Computed values

Q: What does AM05 give for Fe7C3 (space group Pnma)?
A: The spin contribution to the Fe magnetic moment is 1.71 μ_B.

Task: estimate the vdW-DF-cx result for orthorhombic perovskite samarium orthoferrite (remark: 4f moments left out).
Answer: spin contribution to the Fe magnetic moment 3.50 μ_B
In the lab, it shows an ordered moment of 3.692 μB (single crystal, for Fe, single-crystal neutron diffraction at 300 K).

Q: What does HSEsol give for Ba$_2$BiFeS$_5$ (space group Pnma, orthorhombic)?
A: The spin contribution to the Fe magnetic moment is 3.62 μ_B.
In the lab, Ba2BiFeS5 (Pnma) shows an ordered moment of 3.78 μB (for Fe, at a low temperature, by neutron diffraction, on a powder).

Q: What does vdW-DF-cx give for rhombohedral bismuth ferrite?
A: The spin contribution to the Fe magnetic moment is 3.44 μ_B.
Experimentally, BiFeO3 (R3c) has an ordered moment of 3.7 μB (perovskite, for Fe, neutron diffraction).

Task: estimate the revPBE result for L12 FeNi$_3$ (space group Pm$\bar{3}$m, cubic).
Answer: spin contribution to the Fe magnetic moment 2.96 μ_B and spin contribution to the Ni magnetic moment 0.70 μ_B
In the lab, FeNi3 (Pm-3m) shows an ordered moment of 2.75 μB (for Fe, neutron diffraction) and an ordered moment of 0.62 μB (Cu3Au type, for Ni, ordered state).